Computed values

According to r2SCAN+D3(BJ), CuPS4 (space group P-1, no. 2) has a formation energy per atom of -0.27 eV per atom.
At the r2SCAN+rVV10 with HSE06 band edges level, Fm-3m TaN (100) on a P-4m2 Ga2AsP (100) [zincblende (110)] substrate (remark: this method failed a lab check: a barrier's change between two metals on one substrate) shows a Schottky barrier Φn of 1.38 eV and a Schottky barrier Φp of 0.38 eV.
According to a fit to the RPA's screening (on r2SCAN's bands), YInO3 (space group P63cm) has a screening wavenumber of 1.39 Å⁻¹.
According to r2SCAN+rVV10, an I-42d CdSnP2 (100)/F-43m InP (100) stack, fit 2 has a closest atomic contact across the interface of 2.49 Å.
According to r2SCAN meta-GGA, Fe2Mn13(10-1) (space group P-1, no. 2) has a surface energy γ of 1.96 J m⁻².
According to r2SCAN+rVV10, TlNpH2Br8 (space group P-1) has a n(Tl 6s) per atom summed over filled states of 2.0, a Tl 6s-band center vs. VBM (occupied states) of -3.24 eV, a n(Tl 6p) per atom summed over filled states of 0.8, a n(Np 6d) per atom summed over filled states of 2.4, a n(Np 5f) per atom summed over filled states of 3.8 and a Np 5f-band center vs. VBM (occupied states) of -0.97 eV.
According to r2SCAN with HSE06 band edges, an Al_i center in Al2Se3 (space group Cc, no. 9) (in the growth regime where the defect forms most readily) (remark: further charges may be stable) has a charge-state -3 formation energy (EF at the VB maximum) of 10.85 eV.
At the HSE06 hybrid DFT level, a F_Se center in Cu2In2S3Se (space group C2, no. 5) shows a donor level (0/+1) above Ev of 1.08 eV and a donor level (0/+1) below Ec of 0.01 eV.
According to rVV10, β-InSe (uniaxial strain ε = +2% along [1-100]) (remark: without LO-TO splitting) has a highest Γ-point phonon frequency of 209 cm-1. Measurements on unstrained InSe (P63/mmc) find a highest zone-centre phonon of 227 cm⁻¹ (micro-Raman at room temperature).
At the DFT (PBEsol) level, MgAg2Al2 (space group C2/m) (+3.6% biaxial strain in the (001) plane, other dimensions held) (remark: doubtful) shows an elastic strain energy of 28.16 meV atom⁻¹.
According to r2SCAN meta-GGA, GaIn5P4Sb2 (space group C222, no. 21) (uniaxial strain ε = +0.5% along [010]) has a lowest optical-branch frequency at the BZ center (negative for an imaginary mode) of 46.70 cm-1.
According to r2SCAN meta-GGA, La5RhZn4 (space group P4/mmm, no. 123) has an ε″ (interband, 0.5 eV) of 67, an ε″ (interband, 0.75 eV) of 47, an ε″ (interband, 1 eV) of 39, an ε″ (interband, 1.25 eV) of 34, an ε″ (interband, 1.5 eV) of 23 and an ε″ (interband, 2 eV) of 20.
At the r2SCAN meta-GGA level, InMg3Sn (space group P21/m, no. 11) shows a V/N of 23.4 Å³/atom.
At the HSE06 hybrid DFT level, CH7ClCuN2O6 (space group Pnma, no. 62) shows a max abs(m) in Cu atomic spheres of 0.73 Bohr magnetons.
According to r2SCAN meta-GGA, AuLi3O3 (space group P42/mnm, no. 136) has a n(Au 5d) per atom summed over filled states of 8.8, an Au 5d-band center vs. VBM (occupied states) of -3.79 eV, a n(O 2p) per atom summed over filled states of 5.2 and an O 2p-band center vs. VBM (occupied states) of -2.25 eV.
According to r2SCAN+U, Co and W on each other's sites in Sr2CoWO6 (space group P-1) (charge: 0) has a ΔE for site exchange of a nearby atom pair of 3.19 eV.
At the HSE06 hybrid DFT level, Al2AuCuTe4(101) (space group I-4, no. 82) (outermost layer Te, subsurface Al, from the bulk band edges) shows a surface electron affinity χ of 3.80 eV.
At the r2SCAN meta-GGA level, Mg2RuH4 (space group Cmcm) shows a static k value of 13.0.
At the r2SCAN meta-GGA level, SrPdIn (space group C2/m) shows a 450 nm reflectance of 45 %, a 550 nm reflectance of 60 %, a 633 nm reflectance of 68 % and a 650 nm reflectance of 69 %.
At the r2SCAN+rVV10 level, AgP2S6V (space group P2/c, no. 13) shows a bulk elastic modulus of 32 GPa.
At the r2SCAN+U level, O4WZn2 (space group C2/c, no. 15) (absolute temperature 300 K) shows a frequency ω at which the normalized cumulative κL of 100 nm grains reaches 50% of 56 cm-1 and a frequency ω at which the normalized cumulative κL of 100 nm grains reaches 90% of 446 cm-1.
At the r2SCAN+rVV10 level, Ag2Cs2Cu2TaTe8V (space group P1, no. 1) shows a bulk elastic modulus of 20 GPa.
According to r2SCAN meta-GGA, NbPdSn (space group P63/mmc) has a DOS at EF with SOC of 0.83 per eV per atom.
At the r2SCAN meta-GGA level, CdK2SiTe4 (space group I-42m, no. 121) (sheared by +2.4% between the [110] and [001] axes) shows a lowest optical-branch frequency at the BZ center (negative for an imaginary mode) of 45.29 cm-1, a mean high-frequency relative permittivity of 6.029 and a polarization-averaged long-wavelength refractive index of 2.455.